First-principles data

r²SCAN+rVV10 gives C15H15BrN2O3 in P-1, triclinic an average Bader charge of C of 0.35 e, an average Bader charge of H of 0.07 e, an average Bader charge of O of -1.23 e, an average Bader charge of N of -1.29 e and an average Bader charge of Br of -0.07 e.
PBEsol predicts that RbTaF6 in Fm-3m, cubic has a static εr of 3.5.
r²SCAN+U gives Ni5MnTi2O12 in R3, rhombohedral a heat of formation of -1.88 eV per atom.
r2SCAN predicts that MnCoRh2 in P4/mmm, tetragonal has an ε2^inter(3 eV) of 15 and an ε2^inter(5 eV) of 7.4.
As measured, ScRh (CsCl type, Pm-3m) has a Debye temperature of 409 K (calorimetric, extrapolated to 0 K). HSE06 gives ScRh in P4/mmm, tetragonal a modulus of rigidity (Hill average) of 72.11 GPa, a Young's modulus (Voigt–Reuss–Hill average) of 186.9 GPa, a VRH Poisson's ratio of 0.296, a vL (polycrystal) of 5.781 km/s, a polycrystalline shear wave velocity of 3.110 km/s and a Debye temperature from elastic wave velocities of 406.3 K.
r²SCAN + spin-orbit coupling gives Ba2LaAg5S6 in C2/m an undoped electrical conductivity over relaxation time at 900 K of 0.00016 ×10¹⁸ per Ω m s.
HSE06 predicts that VRuCo2 in P4/mmm, tetragonal has a lowest zone-center optical phonon frequency (negative if imaginary) of 183.4 cm⁻¹.
r2SCAN predicts that α-Bi2O3 in P21/c (+1% uniaxial strain along [100]) has a d_max from Bi to its first coordination shell of 2.838 Å and an avg. transverse strain εT of -0.447 %.
When BaMn2P2 (I4/mmm) is measured, the Debye temperature is 348 K (ThCr2Si2-type tetragonal, single crystal, calorimetric, low-temperature heat capacity). HSE06 predicts that BaMn2P2 in I4/mmm, tetragonal has a Debye temperature of 310 K.
r²SCAN+rVV10 with HSE06 band edges predicts that the SiC2N4 (100) [Pn-3m]/Ca4P2O (001) [I4/mmm] interface has a valence band discontinuity ΔEv (positive if higher in the film) of -1.80 eV and a conduction band discontinuity ΔEc (positive if higher in the film) of 1.73 eV.
r²SCAN+U gives a (010)-oriented Ba5Mo2O10 surface in Cc, monoclinic (outermost layer a half layer of Ba4O2, subsurface O) an on-site magnetic moment μ of the outermost Mo atoms of 0.43 Bohr magnetons.
r²SCAN + spin-orbit coupling gives Sc4CoRh3 in P4/mmm, tetragonal a Co orbital moment for magnetization along the c axis of 0.039 Bohr magnetons and an orbital moment of Co for a-axis magnetisation of 0.039 Bohr magnetons.
PBEsol+DMFT at 600 K with a fixed double counting, paramagnetic gives Ti3TaC4 in Pm-3m, cubic a DMFT gap in the paramagnetic phase of 0.0 eV, a m*/m_DFT from DMFT of 1.06, a Sommerfeld coefficient γ per formula unit from DMFT of 4.7 mJ/(mol K²), a max. local √⟨m_z²⟩ (DMFT) of 1.50 Bohr magnetons and a largest screened local moment along one axis from paramagnetic DMFT of 0.03 Bohr magnetons.
r2SCAN gives D88 Zr5Si3 (for T = 600 K) (remark: metallic, and in good metals electrons carry most of the heat; by r2SCAN, their part is 19 W/(m K) at 300 K; the lattice part leaves out scattering by electrons, so may be too high) a phonon thermal conductivity of 6.7 W/m-K, a kL (no isotope scattering) of 7.0 W/m-K, a phonon thermal conductivity κph in grains of size 100 nm of 4.3 W/m-K, a thermal diffusivity due to phonons of 3.2 mm²/s, an isochoric heat capacity Cv of 2.09 MJ/(m³ K) and a Cv-weighted anharmonic phonon linewidth as % of frequency of 1.7.
r2SCAN predicts that Mg2ZnN2 in C2/m has a me* (15° from a*) of 0.18 mₑ, an electron effective mass me* at 15° from c of 0.24 mₑ and a me* along b of 0.29 mₑ.
r2SCAN gives Ag2Au3Ge in Cmmm a bare conduction-electron plasma energy Ep of 7.05 eV, an unscreened plasma energy (minimum over polarisation directions) of 6.53 eV, a plasmonic FOM (−Re ε/Im ε) at 633 nm of 1.2, a solar absorptivity of the opaque material of 25 %, a T_vis of a 10 nm film of 28 % and an energy width ΔE of the hyperbolic window of 0.00 eV.
r2SCAN predicts that V2Mo8Al in C2/m, monoclinic has an Al NQCC (absolute value) of 0.361 MHz and a highest NQR transition frequency for Al of 0.108 MHz.
r2SCAN predicts that V3Rh3Pt2 in Pmmm has a bulk elastic modulus of 221 GPa.
HSE06 predicts that ordered Sc0.25Ga0.5Al0.25N in Pmm2, orthorhombic has a theoretical E_gap of 3.79 eV.
r2SCAN predicts that Y3Cu4Ge2Si2 in Immm, orthorhombic has a λ at the reflectance dip of 550 nm and a dip reflectivity R_dip of 45 %.
PBEsol gives Cs2SnHg2Te4 in C2/m an average volume per atom of 36.7 Å³/atom.
r²SCAN+U+rVV10 predicts that MnPuI6 in P-31m, trigonal has a convex hull distance ΔE_hull of 40 meV/atom, a crystallographic density Dx of 5.45 g/cc and a formation energy E_f calculated with spin–orbit coupling (SOC) of -0.988 eV per atom.
PBEsol predicts that Sn5Pb4Si3 in P3m1 has a density of electronic states g(E) within roughly 0.4 eV on either side of the Fermi level of 0.240 states/eV per atom.
r2SCAN predicts that GdThPd2 in Amm2, orthorhombic has an electronic density of states at the Fermi level N(EF) of 0.72 per eV per atom.